Compound	Symmetry	Case	measured	Method	Remark	Result
Mg<sub>2</sub>Ga<sub>2</sub>S<sub>5</sub>	P-3m1, trigonal	-	-	r2SCAN+rVV10	-	rms displacement along one axis at 0 K (Mg) 0.059 Å; rms displacement along one axis at 0 K (Ga) 0.043 Å; rms displacement along one axis at 0 K (S) 0.051 Å
Dy<sub>2</sub>O<sub>3</sub> (110) [Ia-3] on a Ba<sub>2</sub>BiSbO<sub>6</sub> (10-14) [R-3] substrate	-	-	-	r2SCAN+rVV10 with HSE06 band edges	4f levels left out	valence offset (film less substrate) -1.48 eV; conduction offset (film less substrate) 1.31 eV
Pd<sub>5</sub>Se<sub>2</sub>	C2/c, monoclinic	-	-	r2SCAN	-	resistivity times mean free path along worst axis 23.6 ×10⁻¹⁶ Ω m²
Nb3Ir	Pm-3n	-	volume = 16.92 Å³/atom (diffraction)	HSE06	-	volume 16.8 Å³/atom
wurtzite-stannite Cu<sub>2</sub>CdSnS<sub>4</sub>	-	point defect V<sub>S</sub>, Wyckoff site 4b, x = 0.26, y = 0.15, z = 0.36, growth conditions minimizing the defect formation energy	-	r2SCAN with HSE06 band edges	further charges may be stable	formation energy with Fermi level at valence band top (charge 0) 0.89 eV
CsAuF<sub>6</sub>	R-3, rhombohedral	-	-	r2SCAN	-	field gradient Vzz (Cs) 1.23 ×10²¹ V/m²; field gradient's asymmetry (Cs) 0.00; quadrupole coupling size (Cs) 0.102 MHz; highest NQR line (Cs) 0.022 MHz; field gradient Vzz (F) 29.0 ×10²¹ V/m²; field gradient's asymmetry (F) 0.04
eta-Ti<sub>4</sub>Ni<sub>2</sub>O	-	neutral point defect V<sub>Ni</sub>, in the nickel-rich limit	-	r2SCAN	-	defect formation energy 1.95 eV
Tm<sub>3</sub>Sb	P4<sub>2</sub>/n, tetragonal	-	-	r2SCAN+rVV10	4f levels left out	theoretical band gap with spin-orbit coupling 0.00 eV
CaCu<sub>2</sub>ZnAl	Imm2, orthorhombic	-	-	r2SCAN	-	interband ε2 (0.5 eV) 55; interband ε2 (0.75 eV) 47; interband ε2 (1 eV) 26; interband ε2 (1.25 eV) 30; interband ε2 (1.5 eV) 19; interband ε2 (2 eV) 11
stannite Cu<sub>2</sub>CdSiTe<sub>4</sub>	I-42m, tetragonal	point defect P<sub>Si</sub>	-	r2SCAN+rVV10 with HSE06 band edges	-	emission width at 300 K (electron capture at charge +1) 0.19 eV
Ba<sub>3</sub>SrCa<sub>2</sub>Mo<sub>2</sub>O<sub>12</sub>	P-4m2, tetragonal	-	-	r2SCAN	-	mean electronic permittivity 4.41
ScHfRhGa	P4mm, tetragonal	-	-	r2SCAN	-	resistivity times mean free path along worst axis 15.4 ×10⁻¹⁶ Ω m²
Ba<sub>2</sub>Zn<sub>2</sub>Ga<sub>2</sub>Cr<sub>7</sub>Sn<sub>2</sub>O<sub>22</sub>	P-3m1, trigonal	at a temperature of 300 K	-	r2SCAN+U	-	median speed (heat carriers along the worst direction) 2.2 km/s; median lifetime (heat carriers along the worst direction) 26 ps
O<sub>71.43</sub>Ta<sub>28.57</sub> glass	-	point defect Cl<sub>O</sub>, averaged over sites, E<sub>F</sub> = E<sub>VBM</sub>, relative to Cl<sub>2</sub> and O<sub>2</sub> molecules	-	HSE06	this method failed its lab check; a learned potential made the glass; the carrier often lies away from the defect	formation energy (charge -1) 8.21 eV
MgVO<sub>3</sub>	Cmcm, orthorhombic	-	-	r2SCAN+U	-	free path beyond which half of the heat is carried at 600 K by the Boltzmann equation in r2SCAN+U 18.7 nm; share of the heat-carrying phonons' scattering that is by four-phonon collisions at 600 K by the Boltzmann equation in r2SCAN+U 31.8 %
C<sub>7</sub>H<sub>4</sub>BrNO	P2<sub>1</sub>, monoclinic	-	-	HSE06+BSE	-	binding energy of the lowest direct exciton 1.066 eV; energy of the lowest bright exciton 2.687 eV
Co(CH<sub>4</sub>N<sub>2</sub>S)<sub>2</sub>(SCN)<sub>2</sub>	P-1, triclinic	-	-	r2SCAN+rVV10	-	rms displacement at 298 K (S, a) 0.145 Å; rms displacement at 298 K (S, b) 0.166 Å; rms displacement at 298 K (S, c) 0.131 Å
Mg<sub>2</sub>Cd<sub>2</sub>TeSe<sub>3</sub>	C2, monoclinic	point defect V<sub>Mg</sub>, at the chemical potential limit most favorable to the defect	-	r2SCAN+rVV10 with HSE06 band edges	further charges may be stable	formation energy with Fermi level in mid gap 1.70 eV
Mg<sub>5</sub>HfPt<sub>6</sub>	Cmmm, orthorhombic	-	-	r2SCAN	-	energy of formation -0.96 eV/atom
SrCF	C2/m, monoclinic	under biaxial strain of -3% in the (001) plane	-	HSEsol	-	theoretical smallest direct gap 5.203 eV
TlIrF<sub>6</sub>	R-3, rhombohedral	-	-	r2SCAN	-	effective density of valence states at 300 K 4.6e+20 per cm³; distance to the next valence band of its spin 1.23 eV; distance to the valence top of the other spin 0.32 eV
Zr<sub>6</sub>SnTe	Pm-3, cubic	-	-	r2SCAN	-	states at the Fermi level 1.13 per eV per atom
Li<sub>3</sub>Zn<sub>2</sub>SbO<sub>6</sub>	C2/m, monoclinic	electron transport	-	HSE06 with spin–orbit coupling	-	Seebeck coefficient at 600 K (doping 1e+18 per cm³) -473 μV/K; Seebeck coefficient at 600 K (doping 1e+19 per cm³) -278 μV/K; Seebeck coefficient at 600 K (doping 1e+20 per cm³) -110 μV/K
Sc<sub>2</sub>Pd<sub>9</sub>Te	P4/mmm, tetragonal	-	-	r2SCAN	-	shear modulus 53.4 GPa; Young's modulus 144 GPa; Poisson ratio 0.34; density 10.2 g/cm³; hydrostatic bulk modulus 154 GPa; universal anisotropy index 0.33